Calculated properties

titanium tungsten carbide (Ti$_{2}$W$_{3}$C$_{5}$) (#187), non-spin-polarized by DFT (r2SCAN) => volumetric mass density 11.56 g cm⁻³, cohesive energy of the solid 7.66 eV atom⁻¹, D(E$_{F}$) 0.119 per eV per atom
NbIrSn (F-43m) by DFT (r2SCAN) => total magnetic moment per atom 0.00 μB/atom
Hf$_{2}$ZrCN$_{2}$ (#156) by DFT-PBEsol => elastic constant C$_{33}$ 460.9 GPa, elastic constant C$_{44}$ 203.6 GPa, isotropically averaged Drude plasma energy 6.980 eV, in-plane Drude plasma frequency 7.193 eV, Drude plasma energy ħω_p along the c axis 6.533 eV, (ρλ)_avg over directions 9.183 10⁻¹⁶ Ω m²
GaAlCO (P3m1), +3.6% uniaxial strain along [0001], other dimensions held by MACE-MPA-0 (machine-learned potential) (remark: doubtful: it relaxed to a cell whose proportions differ from the given one's by over 8%) => lowest optical phonon frequency at Γ (imaginary shown as negative) 122.8 cm⁻¹
RbAuPo (#194) by DFT (r2SCAN) => volumetric mass density 7.49 g cm⁻³, energy relative to competing phases 10 meV/atom, cohesive energy of the solid 2.76 eV atom⁻¹, D(E$_{F}$) 0.05 per eV per atom
trinickel carbide (#182) by DFT-PBEsol => mean atomic volume 9.5 Å³/atom
diarsenic triselenide (#14), nanosheet, layer number N = 1 by PBE+D3(BJ) => CBM depth below vacuum 3.81 eV
Pt2CuAl (P4/mmm) by DFT-PBEsol => elastic constant C$_{13}$ 184.9 GPa, elastic constant C$_{33}$ 281.1 GPa, elastic constant C$_{44}$ 113.1 GPa, isotropic Poisson ratio (VRH) 0.316, polycrystalline longitudinal sound velocity 4.865 km/s, shear sound speed (polycrystalline) 2.526 km/s
praseodymium titanium oxide (PrTiO$_{3}$) (#62) by DFT-PBE (remark: 4f moments left out) => total magnetic moment per atom 0.00 μB/atom; vs lab value: PrTiO3 (phase not stated): saturation moment per atom 0.1 μB (4.2 K, net moment of non-collinear magnetic structure, magnetization)
actinium antimonide (AcSb) (#225) by r2SCAN+rVV10 => total magnetic moment per atom 0.00 μB/atom
Cs3AuTe (R-3) by DFT-PBE => volumetric mass density 3.71 g cm⁻³, energy relative to competing phases 61 meV/atom, cohesive energy of the solid 2.21 eV atom⁻¹
Sc$_{2}$Ni$_{2}$In intermetallic (#65) by DFT (r2SCAN) => volumetric mass density 6.16 g cm⁻³, energy relative to competing phases 6 meV/atom, cohesive energy of the solid 4.49 eV atom⁻¹, D(E$_{F}$) 0.58 per eV per atom
Cs$_{4}$PtTl$_{4}$ intermetallic (#215) by DFT-PBE => volumetric mass density 5.12 g cm⁻³, energy relative to competing phases 79 meV/atom, cohesive energy of the solid 1.87 eV atom⁻¹, D(E$_{F}$) 0.31 per eV per atom
AlB$_{2}$N$_{3}$ (#36) by r2SCAN+D3(BJ) => hole effective mass (harmonic mean over directions) 0.672 mₑ, ΔE$_{mix}$ vs. P63mc AlN and P63mc BN 159.6 meV/atom
AuAg$_{2}$In intermetallic (#187) by DFT (r2SCAN) => intrinsic resistivity at 300 K 8.2 μΩ cm
strontium mercury telluride (SrHg$_{6}$Te) (#63) by r2SCAN+rVV10 => total magnetic moment per atom 0.00 μB/atom
zinc-blende boron monophosphide, uniaxial [111] strain of -2.4% by DFT-PBEsol => modulus of rigidity (Hill average) 167.4 GPa, Young's modulus (Voigt–Reuss–Hill average) 384.2 GPa, energy difference ΔE with respect to the unstrained lattice 8.887 meV/atom, σ$_{uniaxial}$ (tensile > 0) -10.35 GPa, isotropic Poisson ratio (VRH) 0.147; vs lab value: unstrained BP (F-43m): shear modulus 136 GPa, Young's modulus 362 GPa (polycrystal, nanoindentation), Poisson's ratio 0.19
lithium manganese phosphide (Li$_{5}$Mn$_{3}$P$_{4}$) (#111) by DFT (r2SCAN) (remark: the magnetic order is undecided) => total magnetic moment per atom 0.33 μB/atom
Pt$_{2}$Al$_{3}$ intermetallic (#164), +3% (0001) biaxial strain, out-of-plane dimension fixed by MACE-MPA-0 (machine-learned potential) => energy difference ΔE with respect to the unstrained lattice 28.66 meV/atom, mean in-plane stress (negative in compression) 8.726 GPa
potassium silver cobalt oxide (K$_{3}$AgCoO$_{4}$) (#5) by DFT (r2SCAN) => volumetric mass density 2.97 g cm⁻³, cohesive energy of the solid 3.54 eV atom⁻¹
AgHgSBr (P2/m) by DFT (r2SCAN) => volumetric mass density 6.62 g cm⁻³, energy relative to competing phases -30 meV/atom, cohesive energy of the solid 2.29 eV atom⁻¹; vs lab value: AgHgSBr (orthorhombic): density 6.59 g/cm³ (X-ray density)
AlB2-type niobium diboride (#191), +2% (11$\bar{2}$0) biaxial strain, out-of-plane dimension fixed by DFT-PBEsol => lowest optical phonon frequency at Γ (imaginary shown as negative) 388.2 cm⁻¹, EPC constant λ 0.771, mean free path of electrons at room temperature 6.211 nm; vs lab value: unstrained NbB2 (P6/mmm): electron–phonon coupling constant 0.36 (polycrystal, by McMillan's formula, McMillan formula from calorimetric Tc and Debye temperature)
LuSbO4 (I41/a) by DFT (r2SCAN) => total magnetic moment per atom 0.00 μB/atom
Pb$_{2}$LuSbO$_{6}$ (#12) by DFT (r2SCAN) => total magnetic moment per atom 0.00 μB/atom